DFT results

Compound	Symmetry	System	Theory	Result	experimental value
KCoCl3	P6_3/mmc, no. 194	(10-10) slab, 17.7-Å-thick slab	DFT (r2SCAN)	maximum local spin moment 2.626 μ_B	-
Ba3Au4Zn2Al2	P-3m1	-	DFT (r2SCAN)	wavelength of the dip in reflectivity 480 nm; reflectivity at the bottom of the spectral dip 52 %	-
film of SiSe2 (010) [Ibam] on BaSnO3 (110) [Pm-3m], lattice match 3	-	-	r2SCAN+rVV10 with HSE06 band edges	hole barrier from the film into the substrate 1.34 eV; electron barrier from the substrate into the film 1.41 eV	-
K2V6O13	C2/m	-	PBE+U	ΔEf -2.46 eV atom⁻¹	-
B2 YMg	-	-	DFT (r2SCAN)	superconducting gap parameter Δ 0.026 meV; London length λL 56 nm; coherence length 2200 nm; electronic specific heat coefficient γ including electron-phonon enhancement 8.0 mJ/(K² mol of formula units); spin-summed density of states at the Fermi energy 1.23 per eV per atom; free-carrier plasma frequency 4.2 eV	-
CsSnSe2S	P-1, no. 2	T = 300 K	r2SCAN+rVV10	size of cubic forces relative to harmonic forces in per cent for classical thermal motion 20; percentage of the inverse lifetime of heat-carrying phonons due to four-phonon collisions 16; coherence contribution to lattice thermal conductivity in percent 12	-
LiPt	P-6m2	-	DFT (r2SCAN)	DOS at the Fermi level (SOC included) 0.28 per eV per atom; E_coh (SOC) 3.98 eV atom⁻¹	-
TiNiC	P-62m, no. 189	-	DFT (r2SCAN)	mean imaginary part of the interband dielectric function from 800 to 2500 nm 35	-
Zr4PdAg	P4/mmm	-	DFT (r2SCAN)	4d orbital population per Zr atom (occupied states) 3.1; DOS-weighted average of E − EF over occupied Zr 4d states -1.60 eV; 4d orbital population per Pd atom (occupied states) 9.2; DOS-weighted average of E − EF over occupied Pd 4d states -3.80 eV; 4d orbital population per Ag atom (occupied states) 9.7; DOS-weighted average of E − EF over occupied Ag 4d states -5.37 eV	-
Mg4Ta3MnN8	R-3m, no. 166	F replacing N (F_{N}) (next to 3 Mg and 3 Ta), on 1 of 16 sublattice sites	DFT (r2SCAN)	substitutional energy -0.03 eV	-
Y2SnTe	P4/mmm, no. 123	-	r2SCAN+rVV10	N(EF) 0.24 per eV per atom	-
Zn8Ta7SbO28	Cm, no. 8	-	r2SCANh	computed band gap with SOC 4.52 eV; theoretical density 6.66 g/cc; formation energy ΔEcp relative to the most competing phases 116 meV atom⁻¹	-
ThRhSi3	I4mm, no. 107	-	DFT (r2SCAN)	elastic modulus c11 214 GPa; elastic modulus c12 99.0 GPa; elastic modulus c13 102 GPa; elastic modulus c33 223 GPa; elastic modulus c44 72.7 GPa; elastic modulus c66 71.7 GPa	-
TiNbPdZn	P4mm, no. 99	-	DFT (r2SCAN)	mean atomic volume 15.8 Å^3/atom	-
La3NiPd2Sn3	P-62m, no. 189	-	DFT (r2SCAN)	plasma energy ħω_p along a 1.6 eV; plasma energy along the c axis 2.6 eV	-
Co5Ni4Pt	P1	-	DFT (r2SCAN)	computed band gap with SOC 0.00 eV	-
C14H17NO	P-1, no. 2	-	r2SCAN+rVV10	mean Bader basin volume V_Bader of C 9.7 Å3; mean Bader basin volume V_Bader of H 6.2 Å3; mean Bader basin volume V_Bader of O 15.3 Å3; mean Bader basin volume V_Bader of N 13.2 Å3	-
NaBi3O2(AsO4)2	P1, no. 1	-	DFT (r2SCAN)	nearest-neighbour As–O distance 1.67 angstrom; nearest-neighbour Bi–O distance 2.13 angstrom; nearest-neighbour Na–O distance 2.37 angstrom	-
In2Ga5Sn2	C2/m, no. 12	-	DFT (r2SCAN)	ρλ figure of merit along the worst transport axis 15.6 ×10⁻¹⁶ Ω m²	-
Cr2MoO7	Cm, no. 8	-	DFT (r2SCAN)	bulk elastic modulus 142 GPa	-
karrooite (magnesium dititanate)	Cmcm, no. 63	Li replacing Mg (Li_{Mg})	hybrid DFT (HSE06)	(+/-) level relative to the valence band maximum 1.02 eV; (+/-) level's depth below the conduction band minimum 3.47 eV	-
Ta2ZnC	R-3m	-	DFT (PBEsol)	density of electronic states g(E) within roughly 0.2 eV on either side of the Fermi level 0.312 states/eV per atom; average Fermi velocity 3.635 10⁵ m/s; Hill shear modulus 98.89 GPa; Hill Young's modulus EH 254.1 GPa; stiffness matrix element C11 370.2 GPa; stiffness matrix element C12 138.4 GPa	-
Ca4Al5	P6_3/mmc, no. 194	-	DFT (r2SCAN)	mean imaginary part of the interband dielectric function from 800 to 2500 nm 35	-
ε-indium monoselenide	P-6m2, no. 187	uniaxial [11-20] strain of +3.6%, laterally clamped	GW (G0W0@HSE06)	computed lowest direct band-gap energy E_dir 1.256 eV	unstrained InSe (P-6m2): band gap = 1.31 eV (4 K, near-band-edge photoluminescence peak)
LaPd4CuGa2	R-3m, no. 166	-	DFT (r2SCAN)	Vzz at the La nucleus -13.5 ×10²¹ V/m²; lanthanum electric field gradient (EFG) asymmetry parameter 0.00; magnitude of the La quadrupole coupling constant 67.1 MHz; highest ν_NQR(La) 14.4 MHz; Vzz at the Cu nucleus 0.33 ×10²¹ V/m²; copper electric field gradient (EFG) asymmetry parameter 0.00	-
HfVO4	P21/c	(001) surface, 9.7 Å film	hybrid DFT (HSE06)	CBM depth below vacuum 4.61 eV	-
Ti4Nb4Mo3	C2/m, no. 12	-	DFT (r2SCAN)	width of the hyperbolic region 0.00 eV; mean imaginary part of the interband dielectric function from 800 to 2500 nm 60	-
ordered Ba0.8Sr0.2S	Immm, no. 71	T = 300 K	r2SCAN+rVV10	cutoff frequency for 50% of the phonon heat transport in 100 nm grains 60 1/cm; cutoff frequency for 90% of the phonon heat transport in 100 nm grains 115 1/cm	-
HT-TiPtGe	-	-2.25% equibiaxial strain in (001)	DFT (r2SCAN)	mean atomic volume 15.2 Å^3/atom	-
SmRhSn	P-62m, no. 189	-	DFT (r2SCAN)	N(EF) 0.80 per eV per atom	-
Sr6N3Br2F	P-3m1, no. 164	-	DFT (r2SCAN)	mean atomic volume 22.6 Å^3/atom	-
Sr3Si2P4	C2/c, no. 15	p-type conduction	HSE06 + spin-orbit coupling	S at carrier concentration 1e+18 cm⁻³ and T = 900 K 711 uV/K; S at carrier concentration 1e+19 cm⁻³ and T = 900 K 513 uV/K; S at carrier concentration 1e+20 cm⁻³ and T = 900 K 316 uV/K; S at carrier concentration 1e+21 cm⁻³ and T = 900 K 130 uV/K	-